{"compound": "rhombohedral UTaC2", "space_group": "R-3m, no. 166", "method": "r2SCAN", "maximum on-site magnetic moment [μ_B]": 1.19, "volume magnetization μ0M [T]": 0.00, "modulus of the electron spin polarization P(EF) [%]": 0.00, "energy of the lowest non-ferromagnetic order relative to the ferromagnetic state [meV per magnetic atom]": -22}
{"compound": "monoclinic TiGeMoO6", "space_group": "C2/m, no. 12", "method": "r2SCAN+U", "maximum on-site magnetic moment [μ_B]": 0.73, "volume magnetization μ0M [T]": 0.00, "energy of the lowest non-ferromagnetic order relative to the ferromagnetic state [meV per magnetic atom]": -151}
{"compound": "MgSc6VN8", "space_group": "Fm-3m", "method": "r2SCAN", "maximum on-site magnetic moment [μ_B]": 0.77, "volume magnetization μ0M [T]": 0.06, "modulus of the electron spin polarization P(EF) [%]": 82}
{"compound": "monoclinic MnAl4O8", "space_group": "P2_1/c, no. 14", "method": "HSE06", "maximum on-site magnetic moment [μ_B]": 2.55, "volume magnetization μ0M [T]": 0.00, "energy of the lowest non-ferromagnetic order relative to the ferromagnetic state [meV per magnetic atom]": -16}
{"compound": "monoclinic ZrRuF8", "space_group": "P2/m, no. 10", "method": "r2SCAN+rVV10", "maximum on-site magnetic moment [μ_B]": 1.05, "volume magnetization μ0M [T]": 0.00, "energy of the lowest non-ferromagnetic order relative to the ferromagnetic state [meV per magnetic atom]": -1}
{"compound": "rhombohedral NaFe3Pd2O9", "space_group": "R-3c, no. 167", "method": "r2SCAN+U", "maximum on-site magnetic moment [μ_B]": 3.73, "volume magnetization μ0M [T]": 0.00, "energy of the lowest non-ferromagnetic order relative to the ferromagnetic state [meV per magnetic atom]": -237}
{"compound": "orthorhombic FePt (iron platinum)", "space_group": "Imma, no. 74", "experiment": "FePt (CuAuI type, P4/mmm): ordered moment 2.8 μB (for Fe, 300 K, ordered, moment parallel to c, neutron diffraction); FePt (L1_0, P4/mmm): saturation magnetisation 1.433 T (298 K)", "method": "r2SCAN", "maximum on-site magnetic moment [μ_B]": 3.30, "volume magnetization μ0M [T]": 1.47, "modulus of the electron spin polarization P(EF) [%]": 51, "energy of the lowest non-ferromagnetic order relative to the ferromagnetic state [meV per magnetic atom]": 55}
{"compound": "9M-barium iridium trioxide", "experiment": "net moment 0.006 μB/atom (a weak ferromagnet's, saturated only at 20 T, at 5 K)", "method": "r2SCAN", "remark": "the magnetic order is undecided", "maximum on-site magnetic moment [μ_B]": 0.30, "volume magnetization μ0M [T]": 0.00, "modulus of the electron spin polarization P(EF) [%]": 0.00, "energy of the lowest non-ferromagnetic order relative to the ferromagnetic state [meV per magnetic atom]": -1}
{"compound": "cubic LiTl2CeF6", "space_group": "Fm-3m, no. 225", "method": "r2SCAN+U", "remark": "the magnetic order is undecided", "maximum on-site magnetic moment [μ_B]": 0.92, "volume magnetization μ0M [T]": 0.07, "energy of the lowest non-ferromagnetic order relative to the ferromagnetic state [meV per magnetic atom]": 0.0}
{"compound": "Na3GdI6", "space_group": "C2", "method": "r2SCAN", "remark": "the magnetic order is undecided", "maximum on-site magnetic moment [μ_B]": 7.01, "volume magnetization μ0M [T]": 0.21, "energy of the lowest non-ferromagnetic order relative to the ferromagnetic state [meV per magnetic atom]": 0.0}
{"compound": "tetragonal MnAu4", "space_group": "I4/m, no. 87", "experiment": "ordered moment 4.15 μB (for Mn), saturation moment per atom 0.83 μB (Ni4Mo type, extrapolated to 0 K)", "method": "r2SCAN", "maximum on-site magnetic moment [μ_B]": 4.29, "volume magnetization μ0M [T]": 0.60, "modulus of the electron spin polarization P(EF) [%]": 6, "energy of the lowest non-ferromagnetic order relative to the ferromagnetic state [meV per magnetic atom]": 55}
{"compound": "tetragonal PbCu2PtO4", "space_group": "I4mm, no. 107", "method": "r2SCAN+U", "maximum on-site magnetic moment [μ_B]": 0.59, "volume magnetization μ0M [T]": 0.00, "energy of the lowest non-ferromagnetic order relative to the ferromagnetic state [meV per magnetic atom]": -89}
{"compound": "monoclinic MnPdO4", "space_group": "P2_1/c, no. 14", "method": "r2SCAN", "maximum on-site magnetic moment [μ_B]": 2.42, "volume magnetization μ0M [T]": 0.00, "energy of the lowest non-ferromagnetic order relative to the ferromagnetic state [meV per magnetic atom]": -18}
{"compound": "GeIr2O7", "space_group": "C2221", "method": "r2SCAN+rVV10", "maximum on-site magnetic moment [μ_B]": 0.56, "volume magnetization μ0M [T]": 0.00, "modulus of the electron spin polarization P(EF) [%]": 0.00}
{"compound": "orthorhombic TiMn2B4", "space_group": "Immm, no. 71", "method": "r2SCAN", "maximum on-site magnetic moment [μ_B]": 2.36, "volume magnetization μ0M [T]": 0.90, "modulus of the electron spin polarization P(EF) [%]": 2, "energy of the lowest non-ferromagnetic order relative to the ferromagnetic state [meV per magnetic atom]": 25}
{"compound": "cubic CoO2 (cobalt(IV) oxide)", "space_group": "Ia-3, no. 206", "method": "r2SCAN+U", "maximum on-site magnetic moment [μ_B]": 2.79, "volume magnetization μ0M [T]": 0.00, "energy of the lowest non-ferromagnetic order relative to the ferromagnetic state [meV per magnetic atom]": -658.5}